Simulation summary

According to r²SCAN+rVV10, As1 Au2 Ba4 P1 in P2/m (at 300 K) has an a-axis lattice thermal conductivity of 1.2 W/(m·K), a κL along b of 1.4 W/(m·K) and a c-axis phonon thermal conductivity kph of 1.4 W/(m·K).
At the DFT (r2SCAN) level, cadmium diphosphide (CdP2) in I4_122 (at 300 K) shows a κL of 5.2 W/(m·K), a κL (isotopically pure) of 5.3 W/(m·K), a polycrystalline lattice thermal conductivity (100 nm grain size) of 2.7 W/(m·K), a phonon thermal diffusivity Dph of 3.2 mm²/s, a volumetric specific heat at constant volume of 1.63 MJ/(m³ K) and a heat-capacity-weighted relative anharmonic linewidth (% of phonon frequency) of 1.6. When CdP2 (P43212) is measured, the thermal conductivity is 15 W/(m K) (single crystal, 300 K).
At the DFT (r2SCAN) level, Be3 Cl1 Li4 O12 P3 in P-43n (at 600 K) shows a κL of 6.8 W/(m·K), a κL (isotopically pure) of 6.8 W/(m·K), a polycrystalline lattice thermal conductivity (100 nm grain size) of 4.4 W/(m·K), a phonon thermal diffusivity Dph of 2.2 mm²/s, a volumetric specific heat at constant volume of 3.15 MJ/(m³ K) and a heat-capacity-weighted relative anharmonic linewidth (% of phonon frequency) of 2.5.
At the DFT (r2SCAN) level, Ba2 N2 Zn1 in I4/mmm (at 300 K) shows a κL of 2.8 W/(m·K), a κL (isotopically pure) of 2.8 W/(m·K), a polycrystalline lattice thermal conductivity (100 nm grain size) of 2.3 W/(m·K), a phonon thermal diffusivity Dph of 1.7 mm²/s, a volumetric specific heat at constant volume of 1.63 MJ/(m³ K) and a heat-capacity-weighted relative anharmonic linewidth (% of phonon frequency) of 4.4.
According to DFT (r2SCAN), FeSi-type ruthenium monosilicide in P2_13 (at 300 K) has a κL of 16 W/(m·K), a κL (isotopically pure) of 17 W/(m·K), a polycrystalline lattice thermal conductivity (100 nm grain size) of 9.1 W/(m·K), a phonon thermal diffusivity Dph of 5.8 mm²/s, a volumetric specific heat at constant volume of 2.74 MJ/(m³ K) and a heat-capacity-weighted relative anharmonic linewidth (% of phonon frequency) of 0.66.
At the DFT (r2SCAN) level, Cu1 O7 V2 Zn1 in C2 (at 300 K) shows an a-axis lattice thermal conductivity of 1.5 W/(m·K), a κL along b of 1.8 W/(m·K) and a c-axis phonon thermal conductivity kph of 2.0 W/(m·K).
According to DFT (r2SCAN), Ni3 Rb2 S4 in Fmmm (at 600 K) has an a-axis lattice thermal conductivity of 2.1 W/(m·K), a κL along b of 1.9 W/(m·K) and a c-axis phonon thermal conductivity kph of 0.31 W/(m·K).
At the DFT (r2SCAN) level, TlNdMo2O8 in P4/nnc (at 300 K) shows a κL of 1.2 W/(m·K), a κL (isotopically pure) of 1.2 W/(m·K), a polycrystalline lattice thermal conductivity (100 nm grain size) of 1.1 W/(m·K), a phonon thermal diffusivity Dph of 0.57 mm²/s and a volumetric specific heat at constant volume of 2.02 MJ/(m³ K).